[r2SCAN+rVV10] La₂Te₂S (space group Cmc2₁, no. 36): shear modulus = 21 GPa, Young's modulus = 56 GPa
[r²SCAN] rhodium germanide (RhGe₂) (space group C2/m, no. 12): shear modulus = 70.7 GPa, Young's modulus = 182 GPa, Poisson ratio = 0.28, density = 8.48 g/cm³, hydrostatic bulk modulus = 138 GPa, universal anisotropy index = 0.68
[DFT-LDA] magnesium zirconium nitride (MgZrN₂) (space group I4₁/amd, no. 141): shear modulus = 146 GPa, Young's modulus = 355 GPa
[r2SCAN+rVV10] Cu(IO3)2·2H2O (space group P21/c): shear modulus = 23.0 GPa, Young's modulus = 56.8 GPa, Poisson ratio = 0.23, density = 4.42 g/cm³, hydrostatic bulk modulus = 33.1 GPa, universal anisotropy index = 1.5
[r²SCAN] cobalt zirconium sulfide (CoZr₄S₈) (space group C2/m, no. 12): shear modulus = 38.3 GPa, Young's modulus = 94.7 GPa, Poisson ratio = 0.24, density = 4.24 g/cm³, hydrostatic bulk modulus = 58.3 GPa, universal anisotropy index = 0.96
[r²SCAN] calcium tin oxide (CaSnO₃) (space group P2₁/c, no. 14): shear modulus = 50.9 GPa, Young's modulus = 135 GPa, Poisson ratio = 0.33, density = 5.33 g/cm³, hydrostatic bulk modulus = 126 GPa, universal anisotropy index = 2.0; vs experiment: CaSnO3 (Pnma): shear modulus = 88 GPa (powder, ultrasonic interferometry), bulk modulus = 162.6 GPa (single crystal, single-crystal X-ray diffraction under pressure); CaSnO3 (perovskite type, Pnma): density = 5.572 g/cm³ (X-ray cell volume)
[r2SCAN+U] ZrV(PO4)2 (space group C2/m): shear modulus = 59.2 GPa, Young's modulus = 147 GPa, Poisson ratio = 0.24, density = 3.86 g/cm³, hydrostatic bulk modulus = 82.8 GPa, universal anisotropy index = 0.95
[r²SCAN] SrYPt₂ intermetallic (space group P4/mmm, no. 123): shear modulus = 33.7 GPa, Young's modulus = 88.4 GPa, Poisson ratio = 0.31, density = 10.3 g/cm³, hydrostatic bulk modulus = 78.4 GPa, universal anisotropy index = 0.17
[r²SCAN] Nb₅Pd₂ intermetallic (space group I4/mmm, no. 139): shear modulus = 42.5 GPa, Young's modulus = 118 GPa, Poisson ratio = 0.39, density = 9.37 g/cm³, hydrostatic bulk modulus = 186 GPa, universal anisotropy index = 0.45
[r2SCAN+rVV10] zinc manganese telluride (Zn₂MnTe₃) (space group Cc, no. 9): shear modulus = 19.3 GPa, Young's modulus = 51.1 GPa, Poisson ratio = 0.32, density = 5.42 g/cm³, hydrostatic bulk modulus = 48.6 GPa, universal anisotropy index = 0.70
[r²SCAN] SrO2 (space group I4/mmm): shear modulus = 49 GPa, Young's modulus = 124 GPa
[r²SCAN] Ni₅Cu₆Ga intermetallic (space group P6₃, no. 173): shear modulus = 70 GPa, Young's modulus = 186 GPa
[r2SCAN+rVV10] NaLi2Ga9Sn3P12 (space group P3m1): shear modulus = 32 GPa, Young's modulus = 82 GPa
[r²SCAN] MgPd₂Pt₄ intermetallic (space group C2/m, no. 12): shear modulus = 69.8 GPa, Young's modulus = 188 GPa, Poisson ratio = 0.35, density = 15.9 g/cm³, hydrostatic bulk modulus = 205 GPa, universal anisotropy index = 0.84
[r²SCAN] V₂Te₂O₉ (space group Fdd2, no. 43): shear modulus = 27 GPa, Young's modulus = 66 GPa
[r²SCAN] zirconium zinc sulfide (Zr₃ZnS) (space group Cmcm, no. 63): shear modulus = 40.4 GPa, Young's modulus = 109 GPa, Poisson ratio = 0.35, density = 6.26 g/cm³, hydrostatic bulk modulus = 120 GPa, universal anisotropy index = 4.0
[r²SCAN] barium cobalt phosphide (BaCoP) (space group Cmce, no. 64): shear modulus = 34.9 GPa, Young's modulus = 89.2 GPa, Poisson ratio = 0.28, density = 5.59 g/cm³, hydrostatic bulk modulus = 63.7 GPa, universal anisotropy index = 2.6
[r²SCAN] Zr₃Ni₆Zn₂ intermetallic (space group Im3̄m, no. 229): shear modulus = 74.0 GPa, Young's modulus = 191 GPa, Poisson ratio = 0.29, density = 8.13 g/cm³, hydrostatic bulk modulus = 153 GPa, universal anisotropy index = 0.42
[r²SCAN] CuBe2AlTe4 (space group I-4): shear modulus = 34 GPa, Young's modulus = 85 GPa
[r²SCAN] LiSnP (space group R-3m): shear modulus = 33 GPa, Young's modulus = 79 GPa
[r2SCAN+rVV10] yttrium bismuth telluride (Y₅BiTe₅) (space group C2/m, no. 12): shear modulus = 32.5 GPa, Young's modulus = 80.9 GPa, Poisson ratio = 0.24, density = 6.16 g/cm³, hydrostatic bulk modulus = 52.4 GPa, universal anisotropy index = 1.4
[r2SCAN+U] barium chromium oxide (BaCr₂O₆) (space group Cmcm, no. 63): shear modulus = 25 GPa, Young's modulus = 63 GPa
[r²SCAN] molybdenum oxide (MoO₂) (space group Pnma, no. 62): shear modulus = 126 GPa, Young's modulus = 316 GPa
[r²SCAN] lanthanum yttrium manganese silicide (LaY₃Mn₄Si₄) (space group P4mm, no. 99): shear modulus = 58 GPa, Young's modulus = 140 GPa
[r²SCAN] VRh₂Ir intermetallic (space group Ama2, no. 40): shear modulus = 159 GPa, Young's modulus = 407 GPa, Poisson ratio = 0.28, density = 13.8 g/cm³, hydrostatic bulk modulus = 302 GPa, universal anisotropy index = 0.17
[r²SCAN] NaCl-type NdP: shear modulus = 56.4 GPa, Young's modulus = 138 GPa, Poisson ratio = 0.22, density = 5.65 g/cm³, hydrostatic bulk modulus = 82.4 GPa, universal anisotropy index = 0.54; vs experiment: density = 5.94 g/cm³ (X-ray)
[r2SCAN+rVV10] tin telluride (SnTe₅) (space group C2, no. 5): shear modulus = 9 GPa, Young's modulus = 24 GPa
[r²SCAN] calcium silver germanide (Ca₃Ag₂Ge) (space group P3̄m1, no. 164): shear modulus = 27.3 GPa, Young's modulus = 68.1 GPa, Poisson ratio = 0.25, density = 4.66 g/cm³, hydrostatic bulk modulus = 45.2 GPa, universal anisotropy index = 0.20
[r²SCAN] Ta₂Ru intermetallic (space group I4/mmm, no. 139): shear modulus = 84 GPa
[r²SCAN] ScNiCuZn intermetallic (space group F4̄3m, no. 216): shear modulus = 43.0 GPa, Young's modulus = 116 GPa, Poisson ratio = 0.34, density = 6.95 g/cm³, hydrostatic bulk modulus = 124 GPa, universal anisotropy index = 1.1
[r²SCAN] TiIn₂ intermetallic (space group I4₁/amd, no. 141): shear modulus = 46 GPa, Young's modulus = 116 GPa
[r²SCAN] strontium niobium vanadium oxide (SrNbVO₆) (space group P3, no. 143): shear modulus = 43.0 GPa, Young's modulus = 112 GPa, Poisson ratio = 0.30, density = 4.42 g/cm³, hydrostatic bulk modulus = 87.0 GPa, universal anisotropy index = 1.6